Calculated properties

cubic bismuth(III) oxide (Bi2O3) (P213)
functional: HSE06 hybrid DFT
calculated energy gap: 3.9 eV
measured: Bi2O3 (α, monoclinic, P21/c): band gap 2.8 eV

orthorhombic potassium metagermanate (K2GeO3) (Cmc21)
functional: r2SCAN meta-GGA
calculated energy gap: 3.8 eV

hexagonal BaScO4B (P-6)
functional: r2SCAN meta-GGA
calculated energy gap: 4.8 eV

triclinic NSe2Cl3 (P-1)
functional: HSE06 hybrid DFT
calculated energy gap: 1.9 eV

orthorhombic silicon dioxide (SiO2) (C2221)
functional: r2SCAN0
calculated energy gap: 8.6 eV
measured: SiO2 (amorphous, fused silica): band gap 9.0 eV (298 K)

anatase titania
functional: HSE06 hybrid DFT
calculated energy gap: 3.6 eV
measured: band gap 3.2 eV (anatase, bulk value)

hexagonal ordered Mg0.5Zn0.5O (P-6m2), -1% (0001) biaxial strain
functional: DFT-LDA
calculated energy gap: 1.4 eV
measured: Mg0.5Zn0.5O (alloy, P63mc): band gap 4.5 eV (film)

hexagonal LuSF (P63/mmc)
functional: HSE06 hybrid DFT
calculated energy gap: 3.6 eV

sodium bismuth sulfide (NaBiS2), thin (11-20)-oriented layer, approx. thickness: 8 Å, orientation: {110} (parent cubic basis), substitution: Ti for outermost Bi
functional: HSE06 hybrid DFT
calculated energy gap: 0.0 eV

Ga2TeSe (R3m)
functional: PBE+D3(BJ)
calculated energy gap: 0.3 eV
measured: GaTe0.5Se0.5 (alloy, monoclinic, C2/m): band gap 1.8 eV (nanostructure, photoluminescence)

tetragonal Be2B2O5 (I-42m)
functional: HSE06 hybrid DFT
calculated energy gap: 8.0 eV

tetragonal ordered In0.5Ga0.5N (P-4m2), uniaxial [001] strain of -2.4%
functional: GLLB-SC
calculated energy gap: 1.2 eV
measured: In0.5Ga0.5N (alloy, wurtzite, P63mc): band gap 1.75 eV (film, 295 K, optical absorption)

LuBiO3 (R3c)
functional: HSE06 hybrid DFT
calculated energy gap: 4.2 eV

monoclinic TiLaO3Br (C2/m)
functional: r2SCANh
calculated energy gap: 4.4 eV

delafossite InAgO2 (R-3m)
functional: DFT (PBE)
remark: doubtful: the gap is so narrow that the bands may be crossed or inverted
calculated energy gap: 0.1 eV
measured: band gap 1.9 eV (α, delafossite)

hexagonal SnCsAs (P63mc)
functional: r2SCAN+D3(BJ)
calculated energy gap: 0.5 eV

Li11BiO8 (P-3m1)
functional: r2SCAN meta-GGA
calculated energy gap: 2.0 eV

cubic Li2NaSb (Fm-3m)
functional: GW (G0W0@PBE)
calculated energy gap: 1.5 eV

monoclinic silicon disulfide (SiS2) (P21/c)
functional: HSE06 hybrid DFT
calculated energy gap: 4.0 eV

LiBeP (P4/nmm)
functional: G0W0 with spin-orbit coupling
calculated energy gap: 2.2 eV

rhombohedral YKS2 (R-3m), at a pressure of 6 GPa
functional: HSE06@PBE
calculated energy gap: 3.1 eV
measured: YKS2 (R-3m): optical gap 4.01 eV (at room temperature, from photoluminescence excitation spectra, on an Eu-doped single crystal)

trigonal ordered Mg0.5Cd0.5S (P3m1), uniaxial [0001] strain of +3%
functional: GW (G0W0@PBE)
calculated energy gap: 3.1 eV

rock-salt cesium bromide (Fm-3m)
functional: HSE06@PBE
calculated energy gap: 5.6 eV
measured: CsBr (Pm-3m): band gap 7.3 eV

rhombohedral Cu3Na2KSb2 (R-3m)
functional: HSE06 hybrid DFT
calculated energy gap: 1.2 eV

aluminum nitride (AlN), (10-10) slab, 5.4 Å slab
functional: HSE06+D3(BJ)
calculated energy gap: 3.7 eV
measured: bulk AlN (adamantine, P63mc): band gap 6.2 eV (300 K)

cubic magnesium telluride (MgTe) (Fm-3m)
functional: GW (G0W0@PBE)
calculated energy gap: 1.2 eV
measured: MgTe (F-43m): band gap 3.6 eV

ilmenite cadmium metastannate
functional: mBJ
calculated energy gap: 2.8 eV
measured: band gap 3.07 eV (ilmenite)

rhombohedral TlRbO2 (R-3m)
functional: HSE06 hybrid DFT
calculated energy gap: 2.0 eV

gallium(III) nitride (GaN), at a pressure of 9 GPa
functional: DFT (PBE)
calculated energy gap: 2.2 eV
measured: GaN (wurtzite, P63mc) at ambient pressure: band gap 3.4 eV (at Γ)

As (Cmce), at 0.5 GPa
functional: r2SCAN+rVV10
remark: doubtful: it relaxed to a cell whose proportions differ from the given one's by over 8%
calculated energy gap: 0.0 eV
measured: As (orthorhombic, Cmce) at ambient pressure: band gap 0.3 eV (approximate, electrical gap, conductivity vs temperature)

tetragonal CrRb2F4 (P4/mmm)
functional: r2SCAN+U
calculated energy gap: 3.1 eV

tetragonal ordered BeTe0.5S0.5 (P-4m2)
functional: AM05
calculated energy gap: 1.5 eV